Computed values

moganite-type aluminum phosphate by HSE => electronic permittivity 2.29, refractive index 1.51, birefringence 0.012, reflectance below the gap 0.042, electronic polarisability 5.53 Å³ per formula unit; vs experimental value: AlPO4 (P3221): electronic permittivity 2.35 (along c, optical value quoted from Weber's handbook); AlPO4 (berlinite): refractive index 1.529 (at 589 nm, single tabulated index)
Sr₄Ni₃O₉ in P321 by HSE => electronic permittivity 4.68, refractive index 2.16, birefringence 0.314, reflectance below the gap 0.135, electronic polarisability 26.4 Å³ per formula unit
C-type neodymium oxide by r²SCAN => electronic permittivity 3.98, refractive index 1.99, birefringence 0.000, reflectance below the gap 0.110, electronic polarisability 10.3 Å³ per formula unit; vs experimental value: refractive index 1.92 (cubic, at 589 nm)
FeSe2 in Pa-3 by HSE => electronic permittivity 11.3, refractive index 3.36, birefringence 0.000, reflectance below the gap 0.293, electronic polarisability 8.87 Å³ per formula unit
LiDyO₂ in P2₁/c by r²SCAN => electronic permittivity 3.49, ionic permittivity 8.48, refractive index 1.87, birefringence 0.032, reflectance below the gap 0.092, electronic polarisability 5.61 Å³ per formula unit
SrBiRhO₆ in P-31c by HSE => electronic permittivity 6.97, refractive index 2.64, birefringence 1.063, reflectance below the gap 0.203, electronic polarisability 21.3 Å³ per formula unit
iridium diphosphide in P2₁/c by r²SCAN => electronic permittivity 15.0, ionic permittivity 5.25, refractive index 3.88, birefringence 0.164, reflectance below the gap 0.348, electronic polarisability 9.01 Å³ per formula unit